{"formula": "trigonal CaCd₂Sb₂", "sg": "P3̄m1, No. 164", "xc": "DFT-PBEsol", "volume per atom [Å^3/atom]": 27.9, "observed": "volume 28.44 Å³/atom (diffraction)"}
{"formula": "cotunnite-type SrH2", "sg": "Pnma", "xc": "G0W0 with spin-orbit coupling", "computed E_gap [eV]": 5.33}
{"formula": "tetragonal GaMg₂ScY₂", "sg": "P4/mmm, No. 123", "xc": "DFT-r2SCAN", "volume per atom [Å^3/atom]": 24.4}
{"formula": "trigonal Hf₂N₃Nb", "sg": "P3̄m1, No. 164", "xc": "DFT-PBEsol", "c-axis resistivity–mean free path product [10⁻¹⁶ Ω m²]": 9.331}
{"formula": "half-Heusler lithium zinc phosphide", "xc": "GW (G0W0 from PBEsol)", "computed E_gap [eV]": 1.77, "observed": "band gap 2.12 eV (95 K)"}
{"formula": "tetragonal Nd₂Ti₂O₇ (neodymium dititanate)", "sg": "I4̄2d, No. 122", "xc": "DFT-r2SCAN", "volume per atom [Å^3/atom]": 12.5, "observed": "Nd2Ti2O7 (P21): volume 12.26 Å³/atom (293 K, diffraction)"}
{"formula": "tetragonal In (indium)", "sg": "I4/mmm, No. 139", "case": "2 GPa", "xc": "DFT-PBEsol", "phonon-limited basal-plane resistivity at 300 K [μΩ-cm]": 5.994, "ρc (phonon-limited, 300 K) [μΩ-cm]": 6.535, "λep": 0.786, "mean free path of electrons at 300 K [nm]": 11.32, "observed": "In (I4/mmm) at ambient pressure: resistivity 8.33 μΩ cm (in the basal plane, 298 K), electron–phonon coupling constant 0.69 (by McMillan's formula, inverted McMillan formula from Tc and the Debye temperature); In (tetragonal, I4/mmm) at ambient pressure: resistivity 8 μΩ cm (single crystal, along c, 298 K)"}
{"formula": "rock salt tantalum carbide", "sg": "Fm3̄m, No. 225", "case": "(001) biaxial strain, ε = -0.5%", "xc": "DFT-PBEsol", "remark": "without LO-TO splitting", "ω_max(Γ) [1/cm]": 580}
{"formula": "rhombohedral Ca₂H₇Rh", "sg": "R3̄m, No. 166", "xc": "DFT-r2SCAN", "volume per atom [Å^3/atom]": 13.9}
{"formula": "tetragonal Ga₂ZnZr", "sg": "P4/mmm, No. 123", "xc": "DFT-r2SCAN", "volumetric mass density [g/cm³]": 7.43, "energy relative to competing phases [meV per atom]": -11, "energy of cohesion [eV per atom]": 3.74, "density of states at the Fermi level [per eV per atom]": 0.24}
{"formula": "orthorhombic CrOBr (chromium oxybromide)", "sg": "Pmmn, No. 59", "case": "transition: Curie", "xc": "r2SCAN+rVV10 fit to orders", "Curie-Weiss temperature from energy mapping [K]": 97}
{"formula": "monoclinic Ga₂InSe₃", "sg": "Cm, No. 8", "xc": "DFT-r2SCAN", "volume per atom [Å^3/atom]": 27.4}